Simulation summary

According to HSEsol, ScInSi2O7 (C2) has a theoretical band gap of 5.36 eV.

At the WC level, cubic AlAs (ε_biax = -2.4% in the (110) plane, all other strains zero) shows a theoretical smallest direct gap of 2.186 eV. When unstrained AlAs (zinc blende, F-43m) is measured, the smallest direct gap is 2.9 eV (photoresponse of surface barrier contact).

According to DFT-PBE, SiF4 (I-43m) has a density of 1.76 g/cm³, an energy above competing phases of -3150 meV/atom and a cohesive energy of 4.99 eV/atom. As measured, SiF4 (cubic, I-43m) has a density of 2.12 g/cm³.

At the r2SCAN+rVV10 level, TlBrF4 (P2_1/c) shows a net moment of 0.00 μB/atom.

At the DFT-HSE06 level, chalcopyrite-type CuPN2 shows a theoretical band gap of 3.27 eV.

According to HSEsol, CuBeAs (F-43m) has a theoretical least direct gap of 1.94 eV, a density of 5.83 g/cm³ and an energy above competing phases of 109 meV/atom.

At the DFT-r2SCAN level, CuSeS (Pmn2_1) shows a density of 5.39 g/cm³, an energy above competing phases of 45 meV/atom, a cohesive energy of 3.27 eV/atom and a states at Fermi level of 0.45 per eV per atom.

According to DFT-PBEsol, ThCr2Si2-type YIr2Si2 has a volume of 16.2 Å³/atom. In the lab, YIr2Si2 (P4/nmm) shows a volume of 16.12 Å³/atom (293 K, diffraction).

According to rev-vdW-DF2, a sheet of GeBiSbTe4 (R3m) (1 layer) has a cleavage energy of 0.35 J/m2.

At the PET-MAD-S 1.6 (machine-learned potential) level, C15 YIr2 (Fd-3m) shows a volume of 17.9 Å³/atom. Measurements on it find a volume of 17.58 Å³/atom (diffraction).

According to DFT-HSE06, L-Mg2NF (remark: without LO-TO splitting) has a top optical phonon of 585 cm-1.

According to r2SCAN+rVV10, BaPb3Se4 (Pm-3m) has a theoretical band gap of 0.84 eV.

According to DFT-r2SCAN, Rb2SrHfO4 (Pc) has a static permittivity of 6.2.

At the DFT-r2SCAN level, BeSiP (R-3m) shows an energy of formation of -0.18 eV/atom.

At the r2SCAN+rVV10 level, CaNiN (101) (P4_2/mmc) (spin-paired calculation) shows a surface energy of 1.66 J/m2.

At the r2SCAN+rVV10 level, Nb2O3Br3 (C2) shows a volume of 21.2 Å³/atom.